DFT results

When free carriers (electrons) in silver tin phosphide (Ag3SnP7) (space group #11) is calculated with r²SCAN + SOC (remark: The undoped crystal's own electrons and holes change the coefficient by 10 μV/K or more up to 10¹⁹ per cm³ at 900 K, and the second set's often at heavier doping and lower temperature too. Those values hang on the gap, and on giving electrons and holes the same relaxation time. r2SCAN usually makes a gap too narrow. HSE06 gives these bands a gap of 1.09 eV), the Seebeck coefficient at 900 K (doping 1e+18 per cm³) is -206 μV/K, the Seebeck coefficient at 900 K (doping 1e+19 per cm³) is -413 μV/K, the Seebeck coefficient at 900 K (doping 1e+20 per cm³) is -253 μV/K and the Seebeck coefficient at 900 K (doping 1e+21 per cm³) is -95 μV/K.

We ran r²SCAN on the La-Hf-Ti-Ir compound LaHfTiIr2 (space group #119) and found that its wavelength (dip in reflectance) is 460 nm and its reflectance (dip in reflectance) is 43 %.

When the Pd-Pt-Au compound Pd6PtAu (space group #12) is calculated with r²SCAN, the magnetic moment is 0.3 μB/atom.

When the (100) face of ZrP2S6 (space group #84) (terminated by P over 2 S) is calculated with r²SCAN, the tensile surface stress averaged over directions is 0.1 N/m.

We ran HSE on Ce_Si in a-HfSiO4 (remark: this method missed its lab check; a learned potential made the glass) and found that its standard deviation over sites of the vertical level above valence band (charge 0 to -1) is 0.45 eV and its standard deviation over sites of the vertical level above valence band (charge -1 to 0) is 0.38 eV.

We ran r²SCAN on bcc iron (remark: metallic, and in good metals electrons carry most of the heat) and found that its electronic thermal conductivity by Wiedemann Franz at 300 K (PBEsol) is 120 W/(m K), its bulk over shear modulus is 2.60, its longitudinal sound speed is 5.78 km/s, its transverse sound speed is 2.92 km/s, its mean sound speed is 3.27 km/s, its Debye temperature is 428 K and its minimum lattice thermal conductivity is 1.2 W/(m K). Measurements on Fe (Im-3m) find a longitudinal speed of sound of 5900 m/s (typical value), a transverse speed of sound of 3226 m/s (bcc, polycrystal), a mean speed of sound of 3.47 km/s (polycrystal, 300 K, nuclear resonant inelastic X-ray scattering) and a Debye temperature of 464 K (single crystal, from elastic constants, from literature single-crystal elastic constants).

When Be on In2AsP(001) is calculated with r²SCAN, the interface energy is 1.44 J/m².

We ran r²SCAN on copper gallium aluminum oxide (Cu2GaAlO4) (space group #164) (at p = 12 GPa) and found that its change in volume is -5.956 %.

When the Sr-Zn-Al compound SrZn2Al (space group #63) is calculated with r²SCAN, the unscreened plasma energy of free electrons is 4.41 eV, the least unscreened plasma energy over polarisations is 3.64 eV, the lowest plasmon is 11.07 eV, the plasmonic quality −ε1/ε2 at 633 nm is 0.09, the sunlight absorbed by an opaque piece is 41 % and the daylight through a 10 nm film is 22 %.

We ran GGA-PBEsol on vacancy-ordered double perovskite rubidium hexachlorotellurate (space group #225) and found that its volume is 29 Å³/atom. Experiment gives Rb2TeCl6 (Fm-3m) a volume of 29.77 Å³/atom (diffraction).

When amorphous In17Te75Se8 is calculated with r²SCAN+rVV10 (remark: a learned potential made the glass), the density is 5.67 g/cm³.

We ran r²SCAN on the Zr-Co-Ni compound Zr2Co2Ni (space group #15) and found that its electrons per atom (filled shells, Zr 4d) is 3.1, its band centre from the Fermi level (filled shells, Zr 4d) is -2.40 eV, its electrons per atom (filled shells, Co 3d) is 7.9, its band centre from the Fermi level (filled shells, Co 3d) is -2.02 eV, its electrons per atom (filled shells, Ni 3d) is 8.8 and its band centre from the Fermi level (filled shells, Ni 3d) is -2.00 eV.

When the Nb-Rh-Ga compound NbRh3Ga2 (space group #123) is calculated with HSEsol, the lowest optical phonon at the zone centre (negative if imaginary) is 99.28 cm⁻¹.

When lanthanum neodymium selenide (LaNdSe3) (space group #62) is calculated with r²SCAN+rVV10, the formation energy is -2.3 eV/atom.

When FeCrO3 (space group R-3) is calculated with r²SCAN+U, the mean Bader basin volume (Fe) is 7.8 Å³, the mean Bader basin volume (Cr) is 7.6 Å³ and the mean Bader basin volume (O) is 11.4 Å³.

When electrons in Zr3Ni3Sb4 (space group I-43d) is calculated with r²SCAN + SOC (remark: The undoped crystal's own electrons and holes change the coefficient by 10 μV/K or more up to 10¹⁹ per cm³ at 600 K and up to 10¹⁹ at 900 K, and the second set's often at heavier doping and lower temperature too. Those values hang on the gap, and on giving electrons and holes the same relaxation time. HSE06 gives these bands a gap of 0.55 eV), the highest power factor over relaxation time (300 K) is 5.4 ×10¹⁰ W/(m K² s), the highest power factor over relaxation time (600 K) is 13 ×10¹⁰ W/(m K² s) and the highest power factor over relaxation time (900 K) is 21 ×10¹⁰ W/(m K² s).

We ran r²SCAN on Ti2MnRh3 (space group P4/mmm) and found that its formation energy is -0.8 eV/atom.

When electrons in KTlO (space group C2/m) is calculated with HSE06 + SOC, the Seebeck coefficient at 600 K (doping 1e+18 per cm³) is -531 μV/K, the Seebeck coefficient at 600 K (doping 1e+19 per cm³) is -335 μV/K, the Seebeck coefficient at 600 K (doping 1e+20 per cm³) is -153 μV/K and the Seebeck coefficient at 600 K (doping 1e+21 per cm³) is -39 μV/K.

We ran r²SCAN+U on SrFeO2Br (space group C2/m) and found that its electron density of states mass is 15 m_e, its effective density of conduction states at 300 K is 1.5e+21 per cm³, its distance to the next conduction band of its spin is 0.01 eV, its hole mass is 32 m_e, its hole density of states mass is 14 m_e and its effective density of valence states at 300 K is 1.4e+21 per cm³.

When the Y-Hg-In compound Y6HgIn5 (space group #65) is calculated with MACE-MPA-0 (machine-learned potential), the formation energy is -0.5 eV/atom.

When amorphous germanium-tellurium-sulfur (42 at.% Ge, 20 at.% Te and 38 at.% S) is calculated with r²SCAN+rVV10 (remark: a learned potential made the glass), the electronic dielectric constant is 9.29 and the static dielectric constant is 18.0.

When scandium zirconium phosphide (Sc2ZrP2) (space group #127) is calculated with r²SCAN, the shear modulus is 74.9 GPa, the Young's modulus is 182 GPa, the Poisson ratio is 0.22, the density is 4.44 g/cm³, the hydrostatic bulk modulus is 108 GPa and the universal anisotropy index is 0.07.

When CoMnN2 (space group R3m) is calculated with r²SCAN, the largest atomic moment is 2.06 μB, the magnetisation is 0.00 T and the size of the spin polarisation at Fermi level is 65 %.

When Co2RuZnC (space group P4/mmm) is calculated with r²SCAN, the volume is 11 Å³/atom.